Compound, Symmetry, Case, Theory, Remark, Result, observed
Co₃Cr(PO₄)₄, "Pm, no. 6", -, r²SCAN+U, -, net magnetic moment μ 0.04 μB per atom, -
Bi3ReO8, I213, -, r²SCAN, -, mean atomic volume 16.2 Å3/atom, -
intermetallic ScRu₂Al₁₀, "Cmcm, no. 63", -, r²SCAN, -, mean atomic volume 15.8 Å3/atom, -
Hf2CBi2, R-3m, -, r²SCAN+rVV10, -, ΔHf -0.64 eV atom⁻¹, -
Ca3In2S4, P-3m1, -, HSE06, -, calculated band gap Eg 1.13 eV, -
ScBiSb2Se2Te4, Pm, +1.5% biaxial strain in the (010) plane, rMS-RPBEl, -, calculated band gap Eg 0.63 eV, -
ZrTiN2, Pmmn, -, LDA, -, DOS within ~0.2 eV of EF 0.363 states/eV per atom, -
Sc₂H₂Br₃Cl, "P3m1, no. 156", -, r²SCAN+rVV10, -, mean atomic volume 18.6 Å3/atom, -
C₃₀H₂₂, "P1̄, no. 2", -, r²SCAN+rVV10, -, electron effective mass at 4° from [101̄] 4.9 m_e; electron effective mass me* (19° off the b-axis) 21 m_e; effective mass of electrons at an angle of 29° to the normal of the (100) plane 33 m_e, -
CrSe2, P-3m1, -, r²SCAN+rVV10, -, ΔHf -0.65 eV atom⁻¹, -
amorphous Zn75W13In12 oxide, -, -, r²SCAN+rVV10, a learned potential made the glass, density ρ 6.129 g/cm^3; Young's modulus E 84.0 GPa; cation coordination number (mean) 4.50; bond length (mean) 1.988 angstrom; energy of formation -1.74 eV atom⁻¹, -
intermetallic Fe₇Ni₂, "P3̄m1, no. 164", +1.2% biaxial strain in the (0001) plane, HISS, "doubtful: the cells may be in different spin or electronic states, so their differences needn't come from the stated change", net magnetic moment μ 2.46 μB per atom, -
intermetallic Y₃NiAl, "Pnma, no. 62", -, r²SCAN, -, resistivity–mean free path product along the worst axis 43.1 ×10⁻¹⁶ Ω m², -
K3AuSe2, R-3c, -, r²SCAN+rVV10, -, 1D u_rms(K) at 0 K 0.067 angstrom; 1D u_rms(Au) at 0 K 0.042 angstrom; 1D u_rms(Se) at 0 K 0.051 angstrom, -
C₆H₈N₂O₂, "P2₁/c, no. 14", -, HSE12s, -, calculated band gap Eg 3.28 eV, -
ordered W₀.₇₅Mo₀.₂₅Se₂, "P6̄m2, no. 187", -, r²SCAN+rVV10 and r²SCAN, -, centre wavenumber of the strongest Raman band 254 cm⁻¹; percentage of the total Raman spectral area in the strongest line 60; Raman scattering efficiency of the most intense mode 2500 ×10⁻⁹ per cm per sr; summed Raman efficiency ΣS_i (all peaks) 4200 ×10⁻⁹ per cm per sr; average electronic dielectric constant 12.00, -
gadolinium bismuth oxide (Gd₃BiO₃), "C2/m, no. 12", -, r²SCAN, -, CBM effective mass 2.60 m_e, -
gadolinium tin oxide (Gd₃SnO), "Pm3̄m, no. 221", -, r²SCAN, -, magnitude of the Gd spin magnetic moment with spin-orbit coupling 7.06 μ_B, -
Sc5Ru6Al, Immm, -, r²SCAN, -, electric field gradient (EFG) Vzz at aluminum nuclei -0.34 ×10²¹ V/m²; ηQ(Al) 0.54; Al quadrupolar coupling magnitude 1.20 MHz; highest ν_NQR(Al) 0.343 MHz, -
calcium magnesium antimonide (CaMg₂Sb₂), "P3̄m1, no. 164", -, HSE06, -, mean atomic volume 28.4 Å3/atom, volume = 28.51 Å³/atom (diffraction)
strontium vanadium oxide (SrVO₃), "P1̄, no. 2", -, r²SCAN+U, -, elastic tensor component C45 -5.8 GPa; elastic tensor component C46 5.4 GPa; elastic tensor component C56 -7.0 GPa, -
sodium lutetium sulfide (NaLuS₂), "R3̄m, no. 166", Hᵢ, r²SCAN with HSE06 band edges, -, (-/+) defect level above the top of the valence band 2.07 eV; (-/+) defect level below the bottom of the conduction band 1.21 eV, -
CsYTe₃O₈, "R3̄, no. 148", -, r²SCAN+rVV10, -, mean atomic volume 17.0 Å3/atom, "volume = 17.48 Å³/atom (298 K, diffraction)"
intermetallic Mn₄Pd₃Cu, "P4/mmm, no. 123", -, PET-OMat-S (machine-learned potential), not the ground state, lowest zone-centre optic mode frequency (negative when imaginary) 72.90 cm⁻¹, -
KAuH3, I4/mmm, -, r²SCAN, -, energy separation between the two highest valence bands 1.21 eV, -
intermetallic Rh₃Pd₂, "R3̄m, no. 166", -, r²SCAN, -, ΔHf 0.03 eV atom⁻¹, -
thallium gallium fluoride (Tl₂GaF₈), "C2/m, no. 12", -, r²SCAN, -, density of states at the Fermi energy including spin-orbit interaction 0.11 per eV per atom, -
Ba₂Ti₄O₉F₂, "C2/m, no. 12", "F_O, site 4i at 0.12 0 0.35", r²SCAN with HSE06 band edges, further charges may be stable, emission FWHM at 300 K for hole capture in charge state 0 0.65 eV, -
Pbcn dimolybdenum carbide (101) deposited on P2₁/m vanadium pentoxide (001), -, -, r²SCAN+rVV10, this method failed a lab check: work of separation, work of interfacial separation 3.11 J m-2, -
intermetallic PdIn₂, "I4/mcm, no. 140", -, GGA-PBEsol, -, lowest zone-centre optic mode frequency (negative when imaginary) 78.33 cm⁻¹, -
Li6GeBr8, Fm-3m, -, r²SCAN, -, E_hull 18 meV atom⁻¹; cohesive energy 3.09 eV atom⁻¹; density ρ 3.69 g/cm^3, -
barium copper fluoride (Ba₂Cu₂F₇), "P1̄, no. 2", -, r²SCAN+U, -, depth of the other spin channel's band edge below the valence band maximum 1.89 eV; absolute difference between majority- and minority-spin CBM energies 1.96 eV, -